First-principles data

At the PET-MAD-S 1.6 (machine-learned potential) level, PtGe [P63/mmc] shows an average volume per atom of 17.2 Å^3/atom. Experiment gives PtGe (Pnma) a volume of 16.08 Å³/atom (diffraction).

According to r2SCAN, zabuyelite (Li2CO3) [C2/c, monoclinic] has an average volume per atom of 9.6 Å^3/atom. Experimentally, it has a volume of 9.88 Å³/atom (diffraction).